DFT results

Within r2SCAN, potassium monoxide (P-62m) is found to have a calculated electronic band gap of 2.67 eV.
intermetallic BaAlSn (P-6m2) was studied in r2SCAN, where its density of states at the Fermi energy including spin-orbit interaction equals 0.45 per eV per atom.
Within r²SCAN+rVV10 shifted to the HSE06 gap, AgH<sub>2</sub>F<sub>4</sub> (Fddd) is found to have a calculated absorption onset relative to the band gap of 0.04 eV, a direct absorption onset at α = 10 μm⁻¹ of 3.21 eV, a linear absorption coefficient (direct transitions, 589 nm) of 0.00 per μm and an ideal solar conversion efficiency of a 0.5 micron thick PV cell without phonon-assisted absorption of 3.0 %.
GeSi5C5Sn (P3m1) was studied in PBEsol, where its lowest Γ-point phonon frequency excluding acoustic modes (imaginary reported as negative) equals 64.54 cm^-1.
Within r²SCAN+rVV10, ZrSbS<sub>4</sub> (C2/m) is found to have an elastic constant C<sub>44</sub> of 35.4 GPa, an elastic constant C<sub>55</sub> of 26.5 GPa, an elastic constant C<sub>66</sub> of 21.0 GPa, an elastic constant C<sub>15</sub> of -8.3 GPa, an elastic constant C<sub>25</sub> of -12.8 GPa and an elastic constant C<sub>35</sub> of -34.5 GPa.
Within r²SCAN+rVV10, the (01-11) SbTe<sub>2</sub> surface (P-3m1) is found to have a vacuum work function of 4.74 eV.
Within r2SCAN, 9R-barium ruthenate (R-3m) (-3.6% uniaxial strain along [11-20]) (remark: doubtful: the average over energy may be far from the value at the Fermi level itself, and can even change the other way) is found to have a near-Fermi-level density of states (DOS, window half-width ≈ 0.4 eV) of 0.575 states/eV per atom.
Within r2SCAN, LaBi3Ti3O12 (Pc) is found to have a calculated lowest direct bandgap including spin-orbit interaction of 2.86 eV.
Within r²SCAN+rVV10 shifted to the HSE06 gap, K2Hg3Ge2S8 (Aea2) is found to have an a-axis refractive index at 589 nm of 2.51, a RI at 589 nm (along b) of 2.50 and a n<sub>c</sub>(589 nm) of 2.24.
Within r²SCAN+U, CoMnWO6 (P-31c) is found to have an electron occupation of the 3d subshell per cobalt atom of 7.1, a barycentre of the filled part of the Co 3d band referenced to the valence band edge E<sub>v</sub> of -2.55 eV, an electron occupation of the 3d subshell per manganese atom of 4.8, a barycentre of the filled part of the Mn 3d band referenced to the valence band edge E<sub>v</sub> of -4.27 eV, an electron occupation of the 5d subshell per tungsten atom of 2.9 and a barycentre of the filled part of the W 5d band referenced to the valence band edge E<sub>v</sub> of -4.97 eV.
Sr2AuScO4 (Pbcn) was studied in r2SCAN, where its bulk modulus K equals 91 GPa.
Within r2SCAN, intermetallic Pt<sub>2</sub>InAl (P6<sub>3</sub>/mmc) is found to have an electron occupation of the 5d subshell per platinum atom of 9.1, an E<sub>F</sub>-referenced center of mass of the occupied Pt 5d partial DOS of -3.68 eV, an electron occupation of the 5s subshell per indium atom of 1.1, an E<sub>F</sub>-referenced center of mass of the occupied In 5s partial DOS of -6.27 eV, an electron occupation of the 5p subshell per indium atom of 2.1 and an E<sub>F</sub>-referenced center of mass of the occupied In 5p partial DOS of -3.80 eV.
scandium aluminate (R3c) was studied in HSE06, where its volume equals 9.8 Å3/atom. Experimentally, ScAlO3 (Pnma) has a volume of 9.30 Å³/atom (293 K, diffraction).
Within r2SCAN, CaIrO4 (Pc) is found to have an average electron effective mass of 2.10 m_e.
Within r2SCAN, the yttrium uranium phosphide YU<sub>3</sub>P<sub>4</sub> (Cmmm) is found to have an unscreened intraband plasma energy of 3.01 eV, a lowest of the three principal unscreened plasma energies of 2.79 eV, a lowest plasmon energy of 16.98 eV, a solar absorptivity of the opaque material of 61 %, a T<sub>lum</sub> (film thickness 10 nm) of 45 % and a bandwidth of hyperbolic dispersion of 0.00 eV.
Within r²SCAN+U, NiV<sub>3</sub>P<sub>6</sub>O<sub>24</sub> (P1) is found to have a m<sub>e</sub>* at 2° from c of 1.0 m_e and a conduction-band effective mass at 2° from the a axis of 1.3 m_e.
the barium vanadium oxide Ba<sub>8</sub>V<sub>7</sub>O<sub>22</sub> (C2/m) (at 600 K) was studied in r²SCAN+U, where its phononic part of the thermal conductivity equals 1.0 W m-1 K-1, its lattice thermal conductivity κ<sub>pure</sub> of isotopically pure material equals 1.0 W m-1 K-1, its lattice thermal conductivity at a grain size of 100 nm equals 0.98 W m-1 K-1, its lattice component of thermal diffusivity equals 0.40 mm²/s, its C<sub>V</sub> equals 2.59 MJ/(m³ K) and its anharmonic linewidth/frequency (heat-capacity-weighted, %) equals 7.7.
NaZnIrH6 (F-43m) was studied in LDA (remark: doubtful: it includes the strain energy of another functional's geometry), where its ΔE<sub>f</sub> equals -0.27 eV per atom.
rock-salt silicon carbide (Fm-3m) (wavelength: 633, thickness: 10) was studied in r²SCAN, from the optical spectrum, where its plasma frequency ω<sub>p</sub> of the free electrons equals 2.77 eV.
Within r2SCAN, the palladium platinum indium germanide PdPt<sub>4</sub>InGe (P4/mmm) is found to have a color coordinate L* of 81, a colour parameter a* of 0.00, a CIE 1976 b* coordinate of -3 and a chroma in the CIE L*a*b* colour space of 3.
Within r²SCAN+rVV10, Ba<sub>2</sub>TeS (P6<sub>3</sub>/mmc) (at 300 K) is found to have a cubic anharmonic force as a percentage of the harmonic force at classical thermal displacements of 21, a four-phonon scattering as a percentage of all scattering of heat-carrying phonons of 8 and a 100 × κ<sub>C</sub>/(κ<sub>P</sub> + κ<sub>C</sub>) of 3.
the magnesium ruthenium oxide MgRuO<sub>4</sub> (Pnc2) was studied in r2SCAN, where its DOS at the Fermi level equals 0.28 per eV per atom.
A Se-site vacancy in MgCu<sub>2</sub>SiSeS<sub>3</sub> (Cm) was studied in r²SCAN with HSE06 band edges, where its zero-phonon transition energy for electron capture by the q = +2 defect equals 1.77 eV, its relaxation energy for electron capture in charge state +2 equals 0.44 eV, its average vibrational quantum for electron capture by a centre of charge +2 equals 34 meV, its Huang–Rhys factor (lower bound) for electron capture in the +2 charge state equals 13.2, its classical activation energy for non-radiative electron capture by a centre of charge +2 equals 0.99 eV and its vertical emission energy for radiative electron capture by the +2 state equals 1.33 eV.
PdNi<sub>2</sub>Co<sub>3</sub>FeMn (C2/m) was studied in PET-OMat-S (machine-learned potential), where its bulk modulus K equals 168 GPa.